Tb
Atomic electron affinity: 13 kJ/mol

Te
Atomic electron affinity: 190 kJ/mol

Ca
Atomic electron affinity: 2.4 kJ/mol

Ru
Atomic electron affinity: 101 kJ/mol

He
Atomic electron affinity: no stable anion

Xe
Atomic electron affinity: no stable anion